Calculated properties

At the r2SCAN level, tetragonal Fe-Pd-Cu compound Fe₄Pd₅Cu (P4/mmm) shows a L* of 82, a redness (a*) of 0.00, a color parameter b* of 2 and a C*ab of 2.
At the HSEsol level, beta-K2SO4-type barium orthosilicate shows an atomic volume of 15.5 Å³/atom. In the lab, it shows a volume of 15.84 Å³/atom (diffraction).
At the r2SCAN level, monoclinic sodium protactinium plutonium nitride (Na₃PaPu₂N₆) (C2/m) shows an energy above the convex hull of 12 meV atom⁻¹, a cohesive energy Ec of 4.84 eV/atom, a theoretical density of 8.06 g cm⁻³ and a formation enthalpy with spin-orbit coupling of -1.158 eV/atom.
According to G0W0 from r²SCAN, orthorhombic barium yttrium magnesium oxide (BaY₂MgO₅) (Pnma) has a calculated Eg^QP (G₀W₀) of 5.73 eV.
According to r²SCAN+rVV10, SiC (100) (F-43m) on LiF (100) has a smallest cross-interface atomic separation of 1.72 angstrom.
According to HSE06, hexagonal scandium hafnium oxide (ScHfO₂) (P6₃/mmc) (same cell size and shape as ScHfN₂) has an electronic density of states near the Fermi level (within about 0.2 eV) of 0.351 states/eV per atom.
According to PBEsol, rhombohedral Pt-Ni compound PtNi₃ (R-3m) has a net spin moment of 0.58 μB per atom. As measured, Ni0.75Pt0.25 (alloy) has a saturation moment per atom of 0.44 μB.
At the r²SCAN shifted to the HSE06 gap level, monoclinic barium erbium bismuth oxide (Ba₂ErBiO₆) (C2/m) shows a long-wavelength refractive index of 2.03, an ion-clamped dielectric constant of 4.11, a real refractive index (589 nm) of 2.08, a long-wavelength birefringence of 0.011, a Δn at 589 nm of 0.012 and an Abbe no. of 26.
According to HSE06, rhombohedral magnesium zirconate (R-3) has an enthalpy of formation of -3.21 eV/atom.
At the r2SCAN level, orthorhombic KSnIBr₂ (Pnma) shows a net spin moment of 0.00 μB per atom.
According to r2SCAN, tetragonal lanthanum gold tin germanide (La₂Au₃SnGe₄) (P-4m2) has an unscreened plasma energy of the conduction electrons of 3.97 eV, a minimum unscreened ħω_p over polarizations of 2.33 eV, a lowest plasmon energy ħω_pl of 13.03 eV, a plasmonic figure of merit −ε′/ε″ at 633 nm of 0.18, a total solar absorptance of an opaque surface of 38 % and a visible light transmittance of a 10 nm film of 20 %.
At the HSE06 level, orthorhombic C₈H₃F₂NO (P2₁2₁2₁) shows a calculated band gap of 3.80 eV.
According to r²SCAN+rVV10, monoclinic thallium lead bromide (Tl₃Pb₂Br₈) (C2/m) has a total spin moment (SOC included) of 0.96 μB per formula unit.
According to r2SCAN, HfTi2Si2 (P4/mbm) has a plasma energy of 3.77 eV, a root mean square (RMS) electron velocity on the Fermi surface of 3.44 ×10⁵ m/s, a ρλ of 12.5 ×10⁻¹⁶ Ω m², a lowest plasma frequency ωp of 3.06 eV, a highest plasma frequency ωp in any direction of 4.90 eV and a figure of merit ρλ along the optimal transport axis of 7.63 ×10⁻¹⁶ Ω m².
At the r2SCAN level, rhombohedral Sr-Pt-Au compound Sr₄Pt₂Au (R-3m) shows an unscreened plasma energy of the conduction electrons of 2.87 eV, a lowest plasmon energy ħω_pl of 9.97 eV, a total solar absorptance of an opaque surface of 48 %, a visible light transmittance of a 10 nm film of 48 %, a width of the photon-energy range with hyperbolic dispersion of 0.00 eV and an average interband contribution to Im(ε) in the 800–2500 nm range of 31.
At the HSE06+D3 level, orthorhombic sulfur (Cmme) (at 0.5 GPa) shows an atomic volume of 24.6 Å³/atom. As measured, S (Fddd) at ambient pressure has a volume of 26.15 Å³/atom (293 K, diffraction).